With HSE, we obtain for NaLaOsH6 (F-43m) a theoretical band gap of 3.73 eV.
With mBJ, we obtain for Ag3HfF7 (Cm, No. 8) (uniaxial strain ∥ [100]: +2.4%) a theoretical band gap of 3.80 eV.
Calculations on Ag4AuBr5 (R3m, No. 160) with HSE yield a theoretical band gap of 1.17 eV.
Calculations on K3IrBr6 (P2_1/c, No. 14) with r2SCAN+rVV10 yield a theoretical band gap of 2.20 eV.
Calculations on CsPd2Cl5 (Pnma) with r2SCAN+rVV10 yield a theoretical band gap of 1.53 eV.
With sX-LDA, we obtain for fcc Kr (Fm-3m) a theoretical band gap of 8.14 eV. Measurements on Kr (Fm-3m) find a band gap of 11.6 eV (exciton series limit in absorption and reflection).
Calculations on Pb2Mn2O5 (Pnma, No. 62) with HSE yield a theoretical band gap of 1.74 eV.
With HSE, we obtain for SrReF6 (R-3m, No. 166) a theoretical band gap of 4.09 eV.